Computed values

Calculations on NpGeI6 (#12) with r2SCAN+rVV10 yield a net moment of 0.00 μB per atom.

In the lab, Ta on SiC (4H) shows a Schottky barrier for electrons of 1.1 eV (film, (0001) face, n-type, I-V). Calculations on a Ta/6H-SiC(000-1) Schottky contact with r2SCAN with HSE06 band edges (remark: this method failed its lab check) yield an electron barrier of 0.39 eV and a hole barrier of 2.52 eV.

With HSE06, we obtain for the (110) surface of MnAu2Ga (Fm-3m) (8.9 Å film) a net moment of 1.14 μB per atom.

Calculations on BaAs2Sb (#12) with r²SCAN yield a lowest optical phonon at the zone centre (negative if imaginary) of 21.74 cm⁻¹.

As measured, Ni on PbO has a Schottky barrier for electrons of 0.96 eV (300 K). Calculations on Ni(001)/PbO(001) (litharge type) with r2SCAN+rVV10 with HSE06 band edges yield an electron barrier of 0.74 eV.

With r2SCAN+rVV10, we obtain for Sr2PdAuSb2 (#187) an interband ε2 (0.5 eV) of 1.2, an interband ε2 (0.75 eV) of 17, an interband ε2 (1 eV) of 12, an interband ε2 (1.25 eV) of 7.4, an interband ε2 (1.5 eV) of 9.2 and an interband ε2 (2 eV) of 12.

Calculations on a Hg interstitial in ordered Hg0.25Cd0.75Cl2 (#166) with DD-RSH-CAM (remark: further charges may be stable) yield a transition level above valence band (+2/+1) of 3.49 eV, a transition level below conduction band (+2/+1) of 1.93 eV, a transition level above valence band (+1/0) of 3.62 eV and a transition level below conduction band (+1/0) of 1.80 eV.

Calculations on the (100) surface of LaRhSb2 (P4/nmm) (13.1 Å film) with HSE06 yield a calculated band gap of 0.00 eV.

Calculations on CdY4Se7 (#8) (same cell size and shape as MgY4Se7) with PBEsol yield a calculated smallest direct gap of 1.095 eV.

Calculations on p-type carriers in Ba3Si4P6 (#11) with HSE06 with spin–orbit coupling yield a highest power factor over relaxation time (300 K) of 4.2 ×10¹⁰ W/(m K² s), a highest power factor over relaxation time (600 K) of 12 ×10¹⁰ W/(m K² s) and a highest power factor over relaxation time (900 K) of 19 ×10¹⁰ W/(m K² s).

Calculations on Mg2CdIr9 (#44) with r²SCAN yield a mean distance from Cd to its 12 nearest neighbours of 2.774 Å.

With r2SCAN+rVV10, we obtain for a FeCo(110)/NbP(001) junction a shortest distance across of 2.39 Å.

With r²SCAN, we obtain for Y3Mg2RuIr2Zn (#38) a reflectance (450 nm) of 58 %, a reflectance (550 nm) of 59 %, a reflectance (633 nm) of 58 % and a reflectance (650 nm) of 58 %.

With SevenNet-0 (machine-learned potential), we obtain for ZrRuSi (#62) (-2.4% uniaxial deformation along [001]) an energy relative to the unstrained cell of 2.491 meV/atom and a uniaxial stress, positive in tension of -1.978 GPa.

With r²SCAN, we obtain for Ca2MgTeO6 (P21/c) a static permittivity of 12.7.

With HSE06, we obtain for Ir2CoNiGe8 (#139) a bulk modulus of 148 GPa.

Calculations on C10H8Br2N2Pb (#15) with r2SCAN+rVV10 yield an energy of formation of -0.13 eV per atom.

With r2SCAN+rVV10, we obtain for Ag2RuBr6 (R-3) a calculated band gap of 0.00 eV.

With r²SCAN, we obtain for RhIr5 (#123) a mean Bader charge (Rh) of 0.09 e and a mean Bader charge (Ir) of -0.02 e.

With r²SCAN, we obtain for hexagonal YGaO3 (#185) (300 K) a median free path (heat carriers) of 100 nm, a median speed (heat carriers) of 3.9 km/s and a median lifetime (heat carriers) of 19 ps.

Measurements on CuSiO3·H2O (R-3) find a band gap of 3.8 eV (rhombohedral dioptase, hexahydrate, powder, 300 K, UV-VIS reflectance). With r²SCAN, we obtain for CuSiO3·H2O (R-3) a calculated band gap of 1.76 eV.

With HSE06, we obtain for a S-on-N substitution neighboring a F-on-N substitution in gallium nitride (GaN) a net spin moment (charge +3) of 0 μB and a net spin moment (charge +1) of 0 μB.

Calculations on RuIrSe4 (Pnma) with r2SCAN+rVV10 yield a density of 8.90 g/cm³, an energy above competing phases of 41 meV/atom, a cohesive energy of 4.62 eV/atom and a states at Fermi level of 0.26 per eV per atom.

Calculations on PbC2O4 (C2/c) (on the lattice of SnC2O4) with HSE06+BSE yield a binding energy of the lowest direct exciton of 1.916 eV.